Computed values

We ran r2SCAN+rVV10 on CdAlCl4 (space group P-1) and found that its elastic modulus c44 is 4.7 GPa, its elastic modulus c55 is 4.4 GPa, its elastic modulus c66 is 7.4 GPa, its elastic modulus c14 is 0.1 GPa, its elastic modulus c15 is -2.0 GPa and its elastic modulus c16 is 0.2 GPa.

When LaMg2Ag3 (space group P4/mmm) is calculated with r²SCAN, the PDOS(E_F) of lanthanum 5d orbitals per eV per atom of La is 1.36, the PDOS(E_F) of lanthanum 4f orbitals per eV per atom of La is 0.15 and the PDOS(E_F) of silver 4d orbitals per eV per atom of Ag is 0.039.

We ran r²SCAN on a Mn atom occupying a Fe lattice site in YFeC (space group P4_2/mmc) (1 out of 8) and found that its unit-cell parameter a is 3.694 angstrom, its lattice constant c is 6.936 angstrom, its mean dopant-site bond length (CN = 2) is 1.891 angstrom and its relative change in volume per atom is 0.347 %.

When SrSc2Se4 (space group Cmcm) is calculated with HSE06, the calculated band gap is 1.35 eV.

We ran r2SCAN with HSE06 band edges on In vacancy in Ag2InBS4 (space group I-4) and found that its (1-/3-) thermodynamic transition level above the valence band edge is 1.18 eV and its (1-/3-) thermodynamic transition level below the conduction band edge is 0.97 eV.

We ran r²SCAN on Li2EuGeS4 (space group I-42m) and found that its enthalpy of formation is -1.42 eV/atom.

When PdSbAs (space group P2_13) is calculated with r²SCAN, the real dielectric function ε_1(633 nm) is 8.5 and the dielectric loss factor ε″ at 633 nm wavelength is 35.

We ran HSE06+D3 on AlHTe (space group Pbca) and found that its total magnetic moment per atom is 0.00 μ_B/atom.

When Hg4SeTe3 (space group I-42m) (on the lattice of Cd4SeTe3) is calculated with r²SCAN, the average nearest-neighbor distance ⟨d_NN⟩ is 2.743 angstrom and the mean Hg-site bond distance (CN = 4) is 2.794 angstrom.

When YAl3S6 (space group C2/c) is calculated with r²SCAN, the ρ_calc is 2.95 g/cm3, the energy above the convex hull of competing phases is 24 meV atom⁻¹ and the atomisation energy per atom is 4.78 eV/atom.

When NH4(H2O2)F (space group Pnma) is calculated with r2SCAN+rVV10, the a-axis hole mass m_h,a is 32 m_e.

We ran r²SCAN on Gd3RuO7 (space group Cmc2_1) (T = 300 K) and found that its frequency at which the normalised accumulated lattice thermal conductivity reaches 50% is 51 cm^-1 and its frequency at which the normalised accumulated lattice thermal conductivity reaches 90% is 274 cm^-1.

We ran r2SCAN+U on Fe2Ti3Nb(PO4)6 (space group P1) and found that its elastic modulus c11 is 167 GPa, its elastic modulus c12 is 124 GPa, its elastic modulus c13 is 111 GPa, its elastic modulus c22 is 187 GPa, its elastic modulus c23 is 109 GPa and its elastic modulus c33 is 207 GPa.

Measurements on V4As3 (C2/m) find a volume of 15.09 Å³/atom (diffraction). We ran r²SCAN on alpha-V4As3 (space group Cmcm) and found that its atomic volume is 15.3 Å³/atom.

We ran HSE06 on olivine-type Mn2SiS4 (space group Pnma) and found that its calculated band gap is 2.52 eV.

When RbTlS (space group P3m1) is calculated with r²SCAN, the enthalpy of formation is -0.85 eV/atom.

We ran r²SCAN on Ca3AlO(110) surface (space group Pm-3m) and found that its specific surface energy is 0.87 J m⁻².

When Na3Ag3MnCl8 (space group R-3m) is calculated with r2SCAN+U, the enthalpy of formation is -1.41 eV/atom.

We ran r2SCAN+U+rVV10 on LiTlMoCl6 (space group C2) and found that its electric field gradient V_zz at Mo is -13.8 ×10²¹ V/m², its EFG asymmetry (Mo) is 0.23, its Mo NQCC (absolute value) is 7.35 MHz and its highest ν_NQR(Mo) is 2.18 MHz.

We ran r2SCAN with HSE06 band edges on a Dy atom occupying an Ag lattice site in SrAgP (space group P6_3/mmc) (remark: further charges may be stable; 4f levels left out) and found that its (2+/1+) thermodynamic transition level above the valence band edge is 0.88 eV, its (2+/1+) thermodynamic transition level below the conduction band edge is 0.01 eV, its (1+/0) thermodynamic transition level above the valence band edge is 0.89 eV and its (1+/0) thermodynamic transition level below the conduction band edge is 0.00 eV.

We ran HSE06 on La2Au4ZnGaIn2 (space group C222) and found that its enthalpy of formation is -0.64 eV/atom.

We ran r²SCAN on Mn2Au8In (space group C2/m) and found that its shortest Mn–Au distance is 2.80 angstrom and its shortest Au–In distance is 2.91 angstrom.

We ran r2SCAN+rVV10 on Ag2CdSiS4 (space group Pc) and found that its total magnetic moment per atom is 0.00 μ_B/atom.

When MgAg2Al2 (space group C2/m) (under biaxial strain of +1.2% in the (001) plane) is calculated with PBEsol, the min. optical phonon freq. at Γ (imag. as negative) is 68.30 cm^-1.

When Pt2Sb (space group Aea2) is calculated with r²SCAN, the mean Pt Bader volume is 19.1 Å3 and the mean Sb Bader volume is 18.3 Å3.

When Mg3S2Se(010) surface (space group Immm) (5.3 Å thick) is calculated with r2SCAN+D4, the surface electron affinity (EA) is 2.36 eV.

When Mg8IrPd2 (space group Immm) is calculated with r²SCAN, the ε_2^inter(3 eV) is 9.4 and the ε_2^inter(5 eV) is 3.6.

We ran SOGGA on VWMnGe (space group F-43m) (remark: not the ground state; doubtful) and found that its compression modulus is 251 GPa.

We ran r2SCAN+U on LaCoB3O7(221) surface (space group Cmme) (outermost layer 2 O, subsurface B, from the bulk band edges) and found that its valence band maximum below the vacuum level is 6.05 eV.

We ran r²SCAN on HfNb2Au9 (space group P-3m1) (at the lattice parameters of Nb2VAu9) and found that its mean Hf-site bond distance (CN = 12) is 2.936 angstrom.

We ran r2SCAN+U on TBCCO-2212 (Tl2Ba2CaCu2O8) (space group I4/mmm) and found that its electron occupation of the 3d subshell per copper atom is 9.3, its Cu 3d-band center vs. E_F (occupied states) is -3.84 eV, its electron occupation of the 2p subshell per oxygen atom is 5.1 and its O 2p-band center vs. E_F (occupied states) is -2.63 eV.

When Ag2W2O7 (space group P-1) is calculated with r2SCAN with spin–orbit coupling, the valence-band spin-splitting energy is 0.00 meV, the VB spin-splitting coefficient α is 0.00 eV Å, the spin splitting of the conduction band is 0.00 meV and the spin-splitting parameter α of the conduction band is 0.00 eV Å.